DFT results

formula; symmetry; system; method; volume per atom [Å^3/atom]; expt.
strontium tantalum oxide Sr2TaO4; I4/mmm, No. 139; pressurized to 2 GPa; HSE06 hybrid DFT; 14.3; -
2H-WS2; P6_3/mmc, No. 194; -; r2SCAN+rVV10; 18.1; volume = 17.68 Å³/atom (diffraction)